We ran r2SCAN with spin–orbit coupling on Nb2Co2InSb [I-42d] (remark: The undoped crystal's own electrons and holes change the coefficient by 10 μV/K or more up to 10¹⁹ per cm³ at 900 K, and the second set's often at heavier doping and lower temperature too. Those values hang on the gap, and on giving electrons and holes the same relaxation time. HSE06 gives these bands a gap of 0.89 eV) and found that its undoped Seebeck coefficient (a, 600 K) is 359 μV/K, its undoped Seebeck coefficient (a, 900 K) is 183 μV/K, its undoped Seebeck coefficient (c, 600 K) is -132 μV/K and its undoped Seebeck coefficient (c, 900 K) is -126 μV/K.
We ran r2SCAN with HSE06 band edges on the point defect C_O in Bi2TeO6 [P21/c] (4e (0.31, 0.15, 0.01)) and found that its zero phonon line (hole capture at charge +3) is 2.65 eV, its relaxation energy (hole capture at charge +3) is 1.76 eV, its mean phonon energy (hole capture at charge +3) is 50 meV, its emission peak if radiative (hole capture at charge +3) is 0.89 eV and its emission width at 300 K (hole capture at charge +3) is 0.81 eV.
We ran r2SCAN+rVV10 with HSE06 band edges on a cubic HfRu(110)/orthorhombic silver metasilicate (010) Schottky contact (remark: this method failed a lab check: a barrier's change between two metals on one substrate) and found that its electron barrier is 0.614 eV and its hole barrier is 1.40 eV.
When intermetallic NdNiIn4 [Cmcm] is calculated with r2SCAN, the shear modulus is 35.4 GPa, the Young's modulus is 91.8 GPa, the Poisson ratio is 0.30, the density is 8.18 g/cm³, the hydrostatic bulk modulus is 74.8 GPa and the universal anisotropy index is 0.39.
We ran r2SCAN+rVV10 on the 189Os Mössbauer spectrum of CoOs(NH3)6(SCN)6 [P-1] and found that its isomer shift against a source of ¹⁸⁹Ir (Os) is 1.03 mm/s.
We ran HSE06 on the point defect Al_Si in SiSeS [P21/c] and found that its transition level above valence band (+1/0) is 0.55 eV, its transition level below conduction band (+1/0) is 3.15 eV, its transition level above valence band (0/-1) is 0.80 eV and its transition level below conduction band (0/-1) is 2.90 eV.
When NaAg3O2 [Ibam] is calculated with r2SCAN, the electron mass (along c) is 0.84 m_e, the electron mass (along b) is 1.1 m_e and the electron mass (along a) is 1.3 m_e.
In the lab, Ni2SiO4 (Fd-3m) shows a C44 of 106 GPa (single crystal, 293 K, Brillouin spectroscopy). When Ni2SiO4 [Fd-3m] is calculated with r2SCAN+rVV10, the elastic constant C33 is 384 GPa, the elastic constant C44 is 104 GPa and the elastic constant C66 is 104 GPa.